Computed values

CrB-type CaSi (Cmcm), +0.8% biaxial strain in the (001) plane | PET-OMAD-S (machine-learned potential) | lowest optical phonon at the zone centre (negative if imaginary): 158.7 cm⁻¹
orthorhombic InFeN2 (Pna2_1, No. 33) | r2SCANh | band gap by r2SCANh: 1.89 eV | excess of the least direct gap over the band gap by r2SCANh: 0.20 eV
hexagonal Zn3Pd2Ca (P6/mmm, No. 191) | PBEsol | phonon-limited resistivity at 300 K along the best direction: 6.20 μΩ cm | ratio of the highest to the lowest resistivity by direction: 2.24 | resistivity at 300 K of a square wire 8 nm wide: 14.0 μΩ cm
tetragonal Ir2Fe2H (I4/mmm, No. 139) | r2SCAN | density: 14.78 g/cm³ | energy above competing phases: 73 meV/atom | cohesive energy: 5.27 eV/atom | states at Fermi level: 0.34 per eV per atom
Ru4AlSi3 (R3) | r2SCAN | volume: 13 Å³ per atom
trigonal CdSb2O6 (P-31m, No. 162) | r2SCAN | energy of formation: -1.5 eV per atom
cubic HfPbF6 (Fm-3m, No. 225) | HSE06 | net moment: 0.0 μB per atom
trigonal SnPt2Se6 (P-31m, No. 162) | r2SCAN+rVV10 | calculated least direct gap: 0.88 eV
RhSn4 (Im-3m) | r2SCAN | net moment: 0.0 μB per atom
B19 AuCd (Pmma) | LDA | volume: 18 Å³ per atom [observed: volume = 18.27 Å³/atom (diffraction)]
RhNbO4 (P-1) | r2SCAN | density: 6.43 g/cm³ | energy above competing phases: 36 meV/atom | cohesive energy: 5.91 eV/atom
orthorhombic Ag2Na5F8 (Immm, No. 71) | r2SCAN | density: 3.98 g/cm³ | energy above competing phases: 30 meV/atom | cohesive energy: 3.58 eV/atom | states at Fermi level: 0.06 per eV per atom
monoclinic MnKO2 (C2/m, No. 12) | r2SCAN+U+rVV10 | density: 3.99 g/cm³ | energy above competing phases: -84 meV/atom
C point defect in the Al8Ga28N36 host | VASP (PBE+U) | level above the valence edge: 1.021 eV | barrier to hole capture: 0.231 eV | log10 of the hole capture coefficient: -7.13 cm³/s | luminescence energy: 2.31 eV
triclinic FeMnO3 (P-1, No. 2) | r2SCAN+U | density: 5.17 g/cm³ | energy above competing phases: 20 meV/atom [observed: FeMnO3 (bixbyite, Ia-3): density = 5.032 g/cm³ (X-ray)]
La2CoSn4 (Amm2) | PBEsol+DMFT at 600 K with a fixed double counting | magnetic ions' share of the states at the poorer edge of the gap by DMFT, taken as 0 if there is no gap or a wide band sets it: 0.0 %
K2Ti3O7 (P21/m) | r2SCAN+rVV10 | volume: 13 Å³ per atom
SrHgPb (P63mc) | PET-OMAD, quasi-harmonic to first order (on a structure that the potential relaxed and DFT didn't) | mean linear thermal expansion at 300 K by a learned potential: 28.4 10⁻⁶/K | mean Grüneisen parameter at 300 K by a learned potential: 2.08 | thermal expansion along a at 300 K by a learned potential: 17.0 10⁻⁶/K | thermal expansion along b at 300 K by a learned potential: 17.0 10⁻⁶/K | thermal expansion along c at 300 K by a learned potential: 51.2 10⁻⁶/K
CuBF4 (Cmcm) | r2SCAN | net moment: 0.0 μB per atom
TiSiC2 (R3m), +2% biaxial strain in the (0001) plane | GW (G0W0@PBE) | calculated band gap: 1.8 eV
trigonal cadmium metaarsenate (CdAs2O6) (P-31m, No. 162), (10-11) surface | band alignment in G0W0 (on r2SCAN's bands) | surface ionisation energy by G0W0: 9.88 eV | surface electron affinity by G0W0 at the most stable face: 4.96 eV
tetragonal copper zinc germanium selenide (Cu2ZnGeSe4) (I-4, No. 82), gap: HSE06, wavelength: 954, thickness: 500 | an independent-particle absorption spectrum (r2SCAN, shifted to HSE06's gap) | calculated height of the onset of absorption above the band gap: 0.07 eV | spread of the onset of absorption between polarisations: 0.08 eV | absorption coefficient at 954 nm: 3.51 per μm | limiting solar efficiency of a film 500 nm thick: 30.5 %
cubic AlLiK2F6 | PBE | density: 2.95 g/cm³ | energy above competing phases: -19 meV/atom | cohesive energy: 4.57 eV/atom [observed: AlLiK2F6 (high-temperature form, P3m1): density = 2.998 g/cm³ (single crystal, X-ray density, X-ray diffraction)]
LiBiSb (F-43m), wavelength: 250, thickness: 10 | r2SCAN, from the optical spectrum | plasma energy of the free electrons: 10.38 eV